{"formula": "tetragonal rutile VO₂", "xc": "PET-OMAD-S (machine-learned potential)", "volume [Å³ per atom]": 10, "experimental value": "volume 9.77 Å³/atom (diffraction)"}